Calculations on F6FeMn (C2/c, #15) with r2SCAN+U yield a bulk modulus of 27 GPa.
With evGW0@PBEsol, we obtain for ordered Zn0.75Hg0.25Se (Amm2, #38) a calculated band gap of 1.42 eV.
With DFT-r2SCAN, we obtain for Lu2O2(O2) (C2/m) an elastic constant (C44) of 93.8 GPa, an elastic constant (C55) of 109 GPa, an elastic constant (C66) of 76.1 GPa, an elastic constant (C15) of -43.3 GPa, an elastic constant (C25) of 16.0 GPa and an elastic constant (C35) of 6.7 GPa.
With r2SCAN+U+rVV10, we obtain for CrO15P5 (Pc, #7) an electrons per atom (filled shells, Cr 3d) of 4.0, a band centre from the valence band top (filled shells, Cr 3d) of -2.09 eV, an electrons per atom (filled shells, P 3p) of 1.1, a band centre from the valence band top (filled shells, P 3p) of -6.36 eV, an electrons per atom (filled shells, O 2p) of 4.9 and a band centre from the valence band top (filled shells, O 2p) of -3.70 eV.
Calculations on As4F18Fe (P2_1/c, #14) with r2SCAN+U+rVV10 yield an elastic constant (C44) of 8.8 GPa, an elastic constant (C55) of 9.4 GPa, an elastic constant (C66) of 9.3 GPa, an elastic constant (C15) of 1.1 GPa, an elastic constant (C25) of 0.7 GPa and an elastic constant (C35) of 3.5 GPa.
With DFT-r2SCAN, we obtain for LaMg2Sn (P4/mmm, #123) a volume of 26.9 Å³/atom.
With r2SCAN+rVV10, we obtain for Cl3Cs2Tl (R-3c, #167) an electron density of states mass of 3.4 m_e, an effective density of conduction states at 300 K of 1.6e+20 per cm³, a distance to the next conduction band of 0.00 eV, a hole mass of 0.81 m_e, a hole density of states mass of 0.78 m_e and an effective density of valence states at 300 K of 1.7e+19 per cm³.
With r2SCAN with HSE06 band edges, we obtain for a magnesium interstitial (Mg_i) in tetragonal O2Zr (under the most favorable growth conditions for the defect) (remark: further charges may be stable) a formation energy with Fermi level at valence band top (charge +2) of -5.60 eV and a formation energy with Fermi level at valence band top (charge +1) of -0.58 eV.
With DFT-HSE06, we obtain for B2BaC8 (Cc, #9) a net magnetic moment of 0.00 μB/atom.
With DFT-r2SCAN, we obtain for Au3Ca2Ga5 (Ibam, #72) a width of hyperbolic range of 0.00 eV and a mean interband ε2 from 800 to 2500 nm of 39.
Calculations on a film, in (010) orientation, of Cr2V3W3 (thickness ≈ 8 Å, indexed as {110} in the underlying tetragonal cell, Ta substituted for the outermost V) with DFT-PBEsol yield a work function of 4.90 eV.
With r2SCAN+U, we obtain for Cl9Cs3LiPu2 (P-3m1, #164) a sizes of spin moments (with spin-orbit coupling, Pu) of 4.91 μB and a net spin moment (with spin-orbit coupling) of 10.72 μB per formula unit.
With r2SCAN+rVV10, we obtain for La2Pb5S8 (010) (C2/m, #12) a surface energy of 0.48 J/m2.
With r2SCAN+U shifted to the HSE06 gap, we obtain for Fe2O5Ti (C2/c, #15) an onset of direct absorption at 1 per μm of 3.47 eV, a calculated onset above band gap of 0.05 eV, an onset of direct absorption at 10 per μm of 3.76 eV, a direct absorption at 589 nm of 0.00 per μm and an efficiency of an ideal solar cell 0.5 μm thick by direct absorption of 1.3 %.
Calculations on MnSb2 (001) (Pa-3, #205) (d_slab = 12.9 Å) with BEEF-vdW yield a net magnetic moment of 0.78 μB/atom.
When FeNbTe2 (Pmna) is measured, the volume is 22.38 Å³/atom (diffraction). With DFT-PBEsol, we obtain for FeNbTe2 (Pmna, #53) a volume of 22.3 Å³/atom.